Simulation summary

Calculations on a S monovacancy in BiRhS (bismuth rhodium sulfide) in #198 (under the most favorable growth conditions for the defect) with r2SCAN with HSE06 band edges yield a defect formation enthalpy with the Fermi energy at midgap of 1.69 eV.
Calculations on NiMnCl4 (nickel manganese chloride) in #10 with r2SCAN+U+rVV10 yield a net magnetization of 0.0 Bohr magnetons per atom.
With DFT-r2SCAN, we obtain for a (110)-oriented surface of TaGe (tantalum germanide) in #62 a WF of 4.6 eV.
Calculations on intermetallic TiZr2Al in #139 (in the ScZr2Al lattice) with DFT-r2SCAN yield an average distance from each atom to its closest neighbor of 3.055 Å and a Ti-site bond length averaged over the 12 nearest neighbours of 3.103 Å.
With r2SCAN+rVV10, we obtain for intermetallic La2NiRhBi4 in #115 an interband ε2 at 3 eV of 9.3 and an interband ε2 at 5 eV of 9.3.
With DFT-HSE06, we obtain for intermetallic Ag4CuIn3 in #156 an average DOS within approximately ±0.2 eV of the Fermi level of 0.230 states/eV per atom.
Calculations on intermetallic HfFeIrIn in #216 with DFT-PBEsol (remark: without LO-TO splitting) yield a highest-frequency Γ mode without LO–TO splitting of 213 cm⁻¹.
Calculations on RbYF4 in P4/mmm with DFT-PBEsol yield a mean atomic volume of 16 Å^3/atom.
With DFT-r2SCAN, we obtain for a (11-20)-oriented surface of Al6Ca6Ga6Hf6La6O48SbSc in #148 an E_surf of 1.5 J/m2.
With DFT-r2SCAN, we obtain for N2S3Y4 in #12 a ratio of bulk to shear moduli (K/G) of 1.77, a vl of 5.96 km s⁻¹, a transverse wave speed cT of 3.38 km s⁻¹, an average sound speed v_avg of 3.76 km s⁻¹, a Debye temperature of 404 K and a minimum lattice thermal conductivity of 0.92 W m-1 K-1.
Calculations on Ag2GeMgO4 in #82 with DFT-HSE06 yield a κ_lat (a axis, 300 K, HSE06 BTE) of 1.09 W m-1 K-1, a b-axis lattice thermal conductivity at 300 K (HSE06, phonon BTE) of 1.09 W m-1 K-1, a phonon thermal conductivity along c at 300 K from Boltzmann transport calculations with the HSE06 hybrid functional of 0.94 W m-1 K-1, a thermal-conductivity-weighted median phonon mean free path at 300 K from HSE06 BTE calculations of 3.6 nm, a mean phonon thermal conductivity κph at 300 K for isotopically pure material (Boltzmann transport, HSE06) of 1.04 W m-1 K-1 and a τ_4ph⁻¹/τ_tot⁻¹ for heat-carrying phonons at T = 300 K (HSE06, Boltzmann equation) of 36.1 %.
Calculations on a substitutional Li impurity at the Zn site in Al2GeN4Zn in #121 (reservoirs: phases into which the host would decompose) with r2SCAN with HSE06 band edges (remark: further charges may be stable) yield a defect formation enthalpy with the Fermi energy at midgap of 1.12 eV.
With a dielectric-dependent hybrid+SOC, we obtain for the YGa0.25Lu0.75O3–LaAl0.75Lu0.25O3 heterointerface (substrate: YGa0.25Lu0.75O3(001)) (remark: this method failed a lab check: barrier for electrons) a conduction-band edge of LaAl0.75Lu0.25O3 above that of YGa0.25Lu0.75O3 of 0.025 eV.
Calculations on SrMgIn in C2/m with DFT-r2SCAN yield a C_abs/V of a small sphere in water (400–700 nm) of 20 μm²/μm³ and a C_abs/V of a small sphere in water (700–1350 nm) of 4.8 μm²/μm³.
With DFT-PBEsol, we obtain for LaIr4B4 in P42/n a mean atomic volume of 13 Å^3/atom. In the lab, it shows a volume of 12.99 Å³/atom (diffraction).
Calculations on intermetallic Y3Au4Zn2 in #38 with DFT-r2SCAN yield a density of states at the Fermi level with spin-orbit coupling of 0.58 per eV per atom.
Calculations on C8H5FeNO2 in P212121 with r2SCAN+rVV10 yield a shortest H–C bond length of 1.08 Å, a shortest C–O bond length of 1.14 Å, a shortest N–C bond length of 1.17 Å and a shortest Fe–C bond length of 1.75 Å.
With DFT (LDA), we obtain for intermetallic LaPdCuZn in #160 (-3.6% biaxial strain parallel to (11-20)) an average DOS within approximately ±0.2 eV of the Fermi level of 0.573 states/eV per atom and an average band velocity magnitude at EF of 4.890 10⁵ m/s.
Calculations on Br2N2Sr in #12 with r2SCAN+rVV10 yield a closest N–N contact distance of 1.09 Å and a shortest Sr–Br bond length of 3.05 Å.
With DFT-r2SCAN, we obtain for ordered Ge2.5Si1.5C3 in #8 (+2% biaxial strain parallel to (001)) (remark: doubtful: two programs disagree under PBEsol) a strain energy per atom of 9.143 meV atom⁻¹.
With HSE06+SOC, we obtain for mobile electrons in yttrium trifluoride in #176 a Seebeck coefficient S at T = 300 K and doping concentration 1e+18 cm⁻³ of -571 uV/K, a Seebeck coefficient S at T = 300 K and doping concentration 1e+19 cm⁻³ of -374 uV/K, a Seebeck coefficient S at T = 300 K and doping concentration 1e+20 cm⁻³ of -187 uV/K and a Seebeck coefficient S at T = 300 K and doping concentration 1e+21 cm⁻³ of -59 uV/K.
Calculations on Li2O12P3Ti2 in #60 with r2SCAN+U yield a shortest P–O bond length of 1.52 Å, a shortest Li–O bond length of 1.91 Å and a shortest Ti–O bond length of 1.92 Å.
With DFT-r2SCAN, we obtain for Pt2CoAl in I4/mmm an average QTAIM charge of Pt of -1.28 e, an average QTAIM charge of Co of 0.43 e and an average QTAIM charge of Al of 2.14 e.
Calculations on HfCoNiSn in F-43m with DFT-r2SCAN yield a shear elastic modulus of 72.9 GPa, a tensile modulus of 190 GPa, a Poisson's ratio (μ) of 0.30, a calculated density of 11.3 g cm⁻³, a bulk modulus (K) of 160 GPa and an A^U of 0.44.